First-principles data

According to r²SCAN, hexagonal TaB2 has a calculated energy gap of 0.00 eV. When TaB2 (P6/mmm) is measured, the band gap is 0 eV (metallic, no gap). At the GGA-PBE level, SmRh3 (R-3m) (remark: 4f moments left out) shows a net magnetic moment μ of 0.00 μ_B/atom. According to r2SCAN+rVV10, Tl2TiF6 (P-3m1) has an average volume per atom of 15.6 Å³ per atom. At the r²SCAN level, Pd2AlSi (P21) shows a theoretical density of 7.89 g cm⁻³, an energy above the convex hull of competing phases of 56 meV/atom, a cohesive energy Ec of 4.78 eV/atom and a Fermi-level density of states of 0.32 per eV per atom. At the HSEsol level, K2HgSnAs2 (Ibam) shows an average volume per atom of 30.2 Å³ per atom. According to r²SCAN, Rb3WO3F3 (R3) has a formation energy from the elements of -2.74 eV/atom. At the GGA-PBEsol level, FeP2 (Pnnm) (in the RuP2 lattice) shows a calculated energy gap of 0.27 eV. In experiments on unstrained FeP2 (Pnnm), the band gap is 0.37 eV. At the HSE03 level, c-BN (uniaxial [110] strain of -1.2%) shows a calculated smallest direct gap of 10.13 eV. Measurements on BN (hexagonal (h-BN), P63/mmc) find a smallest direct gap of 6.45 eV (film, doped, 300 K, photocurrent excitation spectroscopy). According to GGA-PBEsol, Hf2ZrC3 (P-3m1) has a theoretical density of 10.82 g cm⁻³, an average distance from each atom to its closest neighbor of 2.310 Å, a unit-cell parameter a of 3.272 Å, a c lattice constant of 8.014 Å and a ⟨d⟩ from the Zr site to its 6 NNs of 2.328 Å. At the HSE level, wurtzite CdS (P63mc) shows a calculated lowest direct bandgap of 2.20 eV. Measurements on it find a band gap of 2.5 eV (wurtzite). According to r2SCAN, for the best-conducting or the mean polarisation, NaLi2Ge (Fm-3m) has a lowest plasmon energy for the electric field along the most conductive direction or averaged over directions of 2.12 eV. At the GGA-PBEsol level, cubic perovskite BaMoO3 (Pm-3m) shows a density of states within about 0.2 eV of the Fermi energy of 0.370 states/eV per atom. At the r²SCAN level, KCrSe (P4/nmm) shows a formation energy from the elements of -0.75 eV/atom. According to r2SCAN+rVV10, ThCr2Si2-type BaRu2As2 (I4/mmm) has an average volume per atom of 21.1 Å³ per atom. According to r2SCAN, from the optical spectrum, Mg2HgAl (P4/mmm) has an intraband plasma frequency of 8.79 eV. According to r2SCAN+rVV10, NaAlS2 (I-42d) has a theoretical density of 2.15 g cm⁻³, an energy above the convex hull of competing phases of -45 meV/atom and a cohesive energy Ec of 4.17 eV/atom. According to HSE, MgZnO2(110) surface (P4/mmm) (thickness t = 6.4 Å) has a surface ionization potential of 5.58 eV. At the HSE level, MnTe (Cmc21) shows a net magnetic moment μ of 0.00 μ_B/atom. At the vdW-DF-cx level, InOBr (Pmmn) shows a net magnetic moment μ of 0.00 μ_B/atom. At the HSE06@PBE level, Cd10SeSTe8 (Pm) shows a calculated energy gap of 1.07 eV. At the GGA-PBEsol level, MnFe3 (Cmmm) shows a lowest zone-centre optic mode frequency (negative when imaginary) of 109.2 1/cm. At the r2SCAN+SOC level, CaZn2Sb2 (P-3m1) (biaxial ε∥ = -2%, (0001) plane) (remark: doubtful: the gap is so narrow that the bands may be crossed or inverted) shows a calculated smallest direct gap of 0.206 eV. Measurements on unstrained CaZn2Sb2 (P-3m1) find a band gap of 0.26 eV (polycrystal, thermal gap from the Seebeck maximum). According to GGA-PBEsol, shandite-type Ni3Sn2S2 (R-3m) (-0.75% biaxial strain in the (0001) plane) has a unit-cell parameter a of 5.384 Å, a c lattice constant of 13.09 Å, a theoretical density of 7.241 g cm⁻³, an average distance from each atom to its closest neighbor of 2.314 Å, a shortest S–neighbor distance in the first coordination shell of 2.165 Å and a first-shell S bond distance (max.) of 2.165 Å. When unstrained Ni3Sn2S2 (rhombohedral, R-3m) is measured, the density is 6.97 g/cm³ (calculated from X-ray cell). When unstrained Ni3Sn2S2 (shandite, rhombohedral, R-3m) is measured, a = 5.468, c = 13.192 Å (293 K, hexagonal setting, powder XRD). At the r2SCAN+rVV10 level, Ti2Sn (P63/mmc) shows a solar absorption efficiency of a flat surface of 45 %, a negative of the ratio of the real to the imaginary part of the permittivity at 633 nm of 0.00, a R(633 nm) of 51 %, a visible light transmittance of a film 10 nm thick of 24 % and a reflectivity difference ΔR between polarisations at λ = 633 nm of 1 points. According to r2SCAN+rVV10 with independent particles and HSE06's gap, at long wavelengths, K2CuGaP2 (Ibam) has an independent-particle birefringence Δn in the long-wavelength limit of 0.315 and an independent-particle refractive index in the long-wavelength limit of 2.85. At the r2SCAN+rVV10 level, NaZn2InSe4 (R-3m) shows a net magnetic moment μ of 0.00 μ_B/atom. At the HSE level, CsMgInF6 (Imma) shows a calculated energy gap of 6.93 eV. According to r²SCAN, BaGdScO4 (P4/nmm) has a maximum magnetic moment on an individual atom of 6.87 Bohr magnetons, a saturation magnetization of 0.00 T and a min(E_non-FM) − EFM of -4 meV per magnetic atom. According to r2SCAN+rVV10, RbAgLa2Se4 (R3m) has a theoretical density of 5.27 g cm⁻³ and a cohesive energy Ec of 4.67 eV/atom. At the VASP (PBEsol with hybrid band edges) level, SnO, doped with 10^15.8 cm⁻³ Tl, grown at 400 °C with anion share 1 and 10^−2.5 bar of hydrogen, annealed at 275 °C (remark: hydrogen from H2 or its compound with the anion, whichever gives it the lower chemical potential) shows a log₁₀(p/cm⁻³) of 16.28, a log10 dopant solubility [cm^-3] of 18.85 and a dopant supersaturation of -0.460 eV. At the HSE06 defect energies in mass action level, a crystal of MoTe2 with niobium doping of 10^20.7 per cm³, thermally annealed at 425 °C following 425 °C growth at anion share 0.3 under hydrogen at 10^0 bar (remark: a lower limit) shows a log10 dopant solubility [cm^-3] of 21.50. According to LDA, AlB2-type TiB2 (P6/mmm) (at 2.5 GPa) has an average volume per atom of 8.1 Å³ per atom. As measured, TiB2 (P6/mmm) at ambient pressure has a volume of 8.59 Å³/atom (diffraction).